Simulation summary

## β-Si3N4, (0001) face, 4.4 Å film
r²SCAN results
calculated band gap Eg: 1.65 eV
measured: bulk Si3N4 (amorphous): band gap = 5.0 eV (298 K)

## tetragonal rutile SnO2, (1 0 0) face, 11.9 Å film
LDA results
surface ionisation energy: 8.41 eV
measured: SnO2 (rutile, P42/mnm): surface ionisation energy = 8.5 eV

## Hf2TaPt3Sn3 [I-4m2]
GGA-PBE results
volume per atom: 21.4 A^3/atom

## ThCo2As2 [I4/mmm]
r²SCAN results
maximum atomic magnetic moment μ_max: 1.15 μB
spontaneous magnetization: 0.00 T
magnitude of the spin polarization at the Fermi level: 0.0 %
lowest energy among non-FM spin configurations, referenced to FM: -30 meV per magnetic atom

## Na2WO4 [Fddd]
r²SCAN results
formation energy per atom: -2.29 eV per atom
measured: Na2WO4 (cubic, Fd-3m): formation enthalpy = -1546.8 kJ/mol (298 K)

## Sc2Ni2Sn [P4/mbm], compare: mixture
BEEF-vdW results
E_f (BEEF-vdW): -0.606 eV per atom
BEEF-vdW ensemble spread in E_form: 0.067 eV per atom
ensemble error estimate for the energy with respect to the mixture of competing phases: 39 meV/atom
fraction of the ensemble in which it is lower in energy than the mixture of competing phases: 81 %

## ThP [Fm-3m], (1 0 0) face
GGA-PBE results
E_surf: 0.87 J m⁻²

## LaHfP2 [R-3m]
r²SCAN results
magnetization M: 0.00 μ_B/atom

## WTiS2Te2 [P-6m2]
GGA-PBE results
magnetization M: 0.03 μ_B/atom

## GeSi2O6 [C2], neutral O vacancy (site 2 of 3), 36-atom cell
HSE06@PBE results
calculated largest eigenvalue gap in the neighborhood of the Fermi level: 5.578 eV
calculated energy gap between occupied and unoccupied states: 5.578 eV

## AlB2-type ZrB2
r²SCAN results
volume per atom: 10.3 A^3/atom
measured: volume = 10.18 Å³/atom (diffraction)

## OsP2 [Immm]
r2SCAN+rVV10 results
remark: doubtful: it includes the strain energy of another functional's geometry
formation energy per atom: -0.08 eV per atom
measured: OsP2 (Pnnm): formation enthalpy = -33 kcal/mol (298 K)

## MnCoGe2 [Pmn21]
GGA-PBE results
maximum atomic magnetic moment μ_max: 2.44 μB
spontaneous magnetization: 0.57 T
magnitude of the spin polarization at the Fermi level: 51 %
lowest energy among non-FM spin configurations, referenced to FM: 51 meV per magnetic atom

## MgZnSSe [P3m1], -1% biaxial strain in the (0001) plane
GGA-PBEsol results
volume per atom: 22.1 A^3/atom

## VMo2Re [Fm-3m]
r²SCAN results
volume per atom: 14.8 A^3/atom

## RbScHf2O6 [P-3m1]
r2SCAN+rVV10 results
D_calc: 7.63 g/cc
energy above the lowest-energy combination of other phases: 127 meV/atom
cohesive energy: 6.98 eV per atom